Values from experiment

| compound | volume of the unit cell [Å³], experimental |
|---|---|
| FeH12C4NCl4 (Pbcm, Z = 4, 220 K, diffraction) | 1182 |
| ZrPd2Sn (cubic MnCu2Al-type full Heusler, Fm-3m, Z = 4, 300 K, powder XRD) | 282.4 |
| Ti3Hg (Pm-3m, Z = 1, diffraction) | 72.27 |
| C28H32CdO9 (C2, Z = 2, 295 K, diffraction) | 1362 |
| UPd2Si2 (ThCr2Si2 type, I4/mmm, Z = 2) | 168.6 |
| Cu2ZnSnSe4 (kesterite, I-4, 16 atoms per cell, X-ray diffraction) | 365.4 |
| H3C4S4NO4 (P21/c, Z = 4, 180 K, diffraction) | 836.1 |
| Os (hcp (A3), P63/mmc, 2 atoms per cell) | 27.64 |